| Compound | Symmetry | Case | lab value | Theory | Result |
|---|---|---|---|---|---|
| FeSi-type cobalt monosilicide (CoSi) | - | - | linear thermal expansion coefficient 9.8 10⁻⁶/K (300 K, dilatometry), heat capacity 10.6 cal/(mol K) (293 K), standard entropy 10.3 cal/(mol K) (single crystal, 298 K) | PBEsol | lowest Γ-point phonon frequency excluding acoustic modes (imaginary reported as negative) 202.8 1/cm; average linear CTE at 300 K 8.270 ×10⁻⁶ K⁻¹; Grüneisen constant γ at 300 K 1.815; heat capacity at constant pressure (300 K) 42.68 J/(mol K); S at 298.15 K 40.18 J/(mol K) |
| NbSnPtS6 | P3m1 | - | - | PBEsol+DMFT | Sommerfeld parameter γ 7.524 mJ/(mol K²) |
| Zr3Pd4 | R-3 | - | - | r²SCAN | ΔE_hull 19 meV atom⁻¹; cohesive energy 5.50 eV/atom; DOS at E_F 0.55 per eV per atom; unrenormalised electronic heat capacity coefficient 9.03 mJ/(mol K²); mass density 9.19 g/cm3 |
| B1 lanthanum monotelluride (LaTe) | - | - | - | ab initio molecular dynamics (r2SCAN, at a learned potential's melting point) | AIMD enthalpy change on melting 74.4 kJ/mol; ΔV_fus/V_solid 11.2 %; mean atomic volume of the crystal at the computed melting point from first-principles molecular dynamics 38.14 Å³/atom; melt density from ab initio molecular dynamics at the calculated melting temperature 5.22 g/cm3; mean atomic D_liq at the calculated T_m (ab initio MD) 3.6 10⁻⁵ cm²/s; electronic density of states at the Fermi energy, N(E_F), in the molten state at the predicted melting temperature (ab initio MD) 0.94 per eV and atom |
| Y8P3SeS4 | R-3m | - | - | r²SCAN | ΔE_hull 8 meV atom⁻¹; cohesive energy 5.74 eV/atom; DOS at E_F 0.29 per eV per atom; unrenormalised electronic heat capacity coefficient 11.0 mJ/(mol K²); mass density 4.73 g/cm3 |
| Cu2V2Se3S3 | Pm | uniaxial strain ∥ [001]: -1.5% | - | PBEsol+DMFT | Sommerfeld parameter γ 17.81 mJ/(mol K²) |
| SrIr | R-3m | - | - | r2SCAN+rVV10 | ΔE_hull 42 meV atom⁻¹; cohesive energy 5.03 eV/atom; DOS at E_F 0.73 per eV per atom; unrenormalised electronic heat capacity coefficient 3.44 mJ/(mol K²); mass density 7.07 g/cm3; heat of formation with spin-orbit effects included -0.256 eV/atom |
| CePtIn4 | Cmcm | - | - | r²SCAN | ΔE_hull 2 meV atom⁻¹; cohesive energy 3.86 eV/atom; DOS at E_F 0.36 per eV per atom; unrenormalised electronic heat capacity coefficient 5.04 mJ/(mol K²); mass density 9.23 g/cm3; heat of formation with spin-orbit effects included -0.649 eV/atom |